DFT results

When ZnHfPtPd in F-43m (lattice parameters set to MgHfPtPd values) is calculated with optB88-vdW, the D(E) averaged from about 0.2 eV below to about 0.2 eV above EF is 0.529 states/eV per atom and the Fermi-surface average of vF is 5.778 10⁵ m/s.
We ran PBEsol on Ta7Mo in P4/mmm (biaxially strained by +2% in the (001) plane) and found that its D(E) averaged from about 0.2 eV below to about 0.2 eV above EF is 1.241 states/eV per atom and its ⟨σ∥⟩ (tension positive) is 4.968 GPa.
When La2PdPtGe2N2 in P-4m2 (ε = +1.6% along [110], all other strain components zero) is calculated with TM, the D(E) averaged from about 0.2 eV below to about 0.2 eV above EF is 0.411 states/eV per atom.
We ran r2SCAN+D3(BJ) on PdAu2F5 in C2/m (+2% strain applied along the [100] axis) (remark: doubtful) and found that its D(E) averaged from about 0.2 eV below to about 0.2 eV above EF is 0.310 states/eV per atom.
When Hf2Nb2CN2 in Imm2 is calculated with HSE06, the D(E) averaged from about 0.2 eV below to about 0.2 eV above EF is 0.249 states/eV per atom.
When Hf6O in P-31m is calculated with PBEsol, the D(E) averaged from about 0.2 eV below to about 0.2 eV above EF is 0.537 states/eV per atom.
When the (100) surface of NiHfAs2 in P4/nmm (5.7 Å film) is calculated with r2SCAN, the D(E) averaged from about 0.2 eV below to about 0.2 eV above EF is 0.619 states/eV per atom.
When HfTi2Sb(001) surface in Cmcm (d_slab = 3.9 Å) is calculated with HSE06, the D(E) averaged from about 0.2 eV below to about 0.2 eV above EF is 1.125 states/eV per atom.
When WSeTe in C2/m (biaxially strained by -1% in the (100) plane) is calculated with rVV10, the D(E) averaged from about 0.2 eV below to about 0.2 eV above EF is 0.270 states/eV per atom, the E_strained − E_unstrained is 2.815 meV per atom and the ⟨σ∥⟩ (tension positive) is -1.761 GPa.
We ran r2SCAN+SOC on Ti2TaNbC4 in P4mm and found that its D(E) averaged from about 0.2 eV below to about 0.2 eV above EF is 0.248 states/eV per atom.
We ran PBEsol+SOC on YTiAu2Ge2 in P3m1 and found that its D(E) averaged from about 0.2 eV below to about 0.2 eV above EF is 0.600 states/eV per atom, its maximum atom-resolved spin moment is 0.681 μB and its magnitude of the largest atomic orbital magnetic moment is 0.006 μB.
We ran TM on the (11-20) surface of AlB2-type BaGa2 in P6/mmm (4.4 Å film) (remark: doubtful) and found that its D(E) averaged from about 0.2 eV below to about 0.2 eV above EF is 0.514 states/eV per atom.
We ran LDA on the (110) surface of ScTi4Rh5 in P4/mmm (8.4 Å film) and found that its D(E) averaged from about 0.2 eV below to about 0.2 eV above EF is 0.810 states/eV per atom.
When IrPtNi3Al5(110) surface in P4mm (d_slab = 4.1 Å) is calculated with r2SCAN, the D(E) averaged from about 0.2 eV below to about 0.2 eV above EF is 0.627 states/eV per atom.
We ran PBEsol on IrRu5 in Cmmm (12 GPa) and found that its D(E) averaged from about 0.2 eV below to about 0.2 eV above EF is 0.925 states/eV per atom.
When CrPd2Ag in P4/mmm (16 GPa) is calculated with OFR2, the D(E) averaged from about 0.2 eV below to about 0.2 eV above EF is 0.652 states/eV per atom, the Fermi-surface average of vF is 3.637 10⁵ m/s, the spin polarization near EF is 68.54 % and the maximum atom-resolved spin moment is 3.260 μB.
When Ni7Ge in Fm-3m is calculated with rVV10, the D(E) averaged from about 0.2 eV below to about 0.2 eV above EF is 1.310 states/eV per atom, the spin polarization near EF is -62.25 % and the maximum atom-resolved spin moment is 0.527 μB.
When Ag5Sn in R32 is calculated with r2SCAN+D3(BJ), the D(E) averaged from about 0.2 eV below to about 0.2 eV above EF is 0.265 states/eV per atom.
In the lab, FePt (P4/mmm) shows an ordered moment of 2.8 μB (for Fe, by neutron diffraction, on a bulk sample). We ran revTPSS on L10 FePt in P4/mmm (sheared by +1.5% between the [110] and [001] axes) and found that its D(E) averaged from about 0.2 eV below to about 0.2 eV above EF is 0.618 states/eV per atom, its Fermi-surface average of vF is 5.295 10⁵ m/s, its spin polarization near EF is -39.02 %, its maximum atom-resolved spin moment is 2.920 μB, its E_strained − E_unstrained is 1.242 meV per atom and its stress in shear is 1.956 GPa.
When Fe4Co2PdNi in P4mm (+2% strain applied along the [110] axis) is calculated with vdW-DF, the D(E) averaged from about 0.2 eV below to about 0.2 eV above EF is 0.956 states/eV per atom, the spin polarization near EF is -70.05 % and the maximum atom-resolved spin moment is 2.887 μB.
We ran r2SCAN on Ta2VRh in P4/mmm and found that its D(E) averaged from about 0.2 eV below to about 0.2 eV above EF is 0.820 states/eV per atom, its Fermi-surface average of vF is 3.486 10⁵ m/s, its Drude plasma energy ħω_p averaged over directions is 4.696 eV, its unscreened plasma energy in the basal plane is 5.102 eV, its c-axis Drude plasma frequency is 3.752 eV and its direction-averaged ρλ is 9.489 10⁻¹⁶ Ω m².
When rutile MoO2 is calculated with PBEsol, the D(E) averaged from about 0.2 eV below to about 0.2 eV above EF is 0.548 states/eV per atom, the spin polarization near EF is 36.63 % and the maximum atom-resolved spin moment is 1.194 μB.
We ran MS0 on Hf2CN in Pmmn and found that its D(E) averaged from about 0.2 eV below to about 0.2 eV above EF is 0.182 states/eV per atom.
We ran HSE06+D3(BJ) on a sheet of TaSe2 (two layers, parallel, Se over Se) and found that its D(E) averaged from about 0.2 eV below to about 0.2 eV above EF is 0.472 states/eV per atom.
We ran optB88-vdW+SOC on YSn in Cmcm and found that its D(E) averaged from about 0.2 eV below to about 0.2 eV above EF is 0.581 states/eV per atom.
As measured, Fe3Pt (Pm-3m) has an ordered moment of 2.7 μB (ordered fcc, for Fe). We ran r2SCAN on L12 Fe3Pt and found that its D(E) averaged from about 0.2 eV below to about 0.2 eV above EF is 0.959 states/eV per atom, its Fermi-surface average of vF is 3.057 10⁵ m/s, its spin polarization near EF is -79.55 % and its maximum atom-resolved spin moment is 3.050 μB.
When VMoNbS6 in Cm (biaxially strained by +1% in the (001) plane) is calculated with r2SCAN, the D(E) averaged from about 0.2 eV below to about 0.2 eV above EF is 0.393 states/eV per atom.
When h-ZrRuP in P-62m (+1% biaxial strain in the (11-20) plane, other dimensions held) is calculated with PBEsol (remark: doubtful: the average over energy may be far from the value at the Fermi level itself, and can even change the other way), the D(E) averaged from about 0.2 eV below to about 0.2 eV above EF is 0.642 states/eV per atom.
We ran vdW-DF-C09 on ordered HgS0.2Se0.8 in I4/mmm and found that its D(E) averaged from about 0.2 eV below to about 0.2 eV above EF is 0.445 states/eV per atom.
When Ta2Si in P-3m1 (-3% biaxial strain parallel to (10-10), zero out-of-plane strain) is calculated with r2SCAN, the D(E) averaged from about 0.2 eV below to about 0.2 eV above EF is 0.360 states/eV per atom, the Fermi-surface average of vF is 5.680 10⁵ m/s, the E_strained − E_unstrained is 43.38 meV per atom and the ⟨σ∥⟩ (tension positive) is -14.17 GPa.
When Ti3Nb3Pt2 in Pmm2 is calculated with LDA, the D(E) averaged from about 0.2 eV below to about 0.2 eV above EF is 0.683 states/eV per atom.
When RuCo2Si4 in R-3m is calculated with r2SCAN, the D(E) averaged from about 0.2 eV below to about 0.2 eV above EF is 0.479 states/eV per atom.